{"formula": "BaZnF4", "sg": "Cmc21", "xc": "HSE06", "theoretical min. direct gap [eV]": 7.14, "bandgap calculated with spin–orbit coupling (SOC) [eV]": 7.14}
{"formula": "C14H14BrFO", "sg": "P1", "xc": "r²SCAN+rVV10", "theoretical min. direct gap [eV]": 3.48}
{"formula": "Gd3MoO7", "sg": "Pnma", "xc": "r²SCAN+U", "theoretical min. direct gap [eV]": 1.40}
{"formula": "Np6PuO12", "sg": "R-3", "xc": "HSE06", "theoretical min. direct gap [eV]": 0.83}
{"formula": "C14H20O4", "sg": "P-1", "xc": "r²SCAN+rVV10", "theoretical min. direct gap [eV]": 4.62}
{"formula": "ZrV2O6", "sg": "Cm", "xc": "HSE06", "theoretical min. direct gap [eV]": 2.78}
{"formula": "Sr3YCoO6", "sg": "R-3c", "xc": "r²SCAN+U", "theoretical min. direct gap [eV]": 3.02}
{"formula": "FeCr2O4", "sg": "Cmcm", "experimental value": "FeCr2O4 (Fddd): band gap 2.5 eV (single crystal, 10 K, optical conductivity onset from reflectivity)", "xc": "HSE06", "theoretical min. direct gap [eV]": 3.00}
{"formula": "andalusite-type Al2GeO5", "xc": "HSE06", "theoretical min. direct gap [eV]": 5.74, "density [g/cm3]": 3.80, "E_hull (compound itself excluded from the hull) [meV atom⁻¹]": 9}
{"formula": "La3AsS6", "sg": "Cmc21", "xc": "HSE06", "theoretical min. direct gap [eV]": 2.79, "bandgap calculated with spin–orbit coupling (SOC) [eV]": 2.62}
{"formula": "Na2TiSb2Se6", "sg": "C2/m", "xc": "HSE06", "theoretical min. direct gap [eV]": 0.93, "bandgap calculated with spin–orbit coupling (SOC) [eV]": 0.84, "theoretical smallest direct gap including spin–orbit coupling (SOC) [eV]": 0.90}
{"formula": "Na2NdYSe4", "sg": "P2/m", "xc": "HSE06", "remark": "4f levels left out", "theoretical min. direct gap [eV]": 2.56}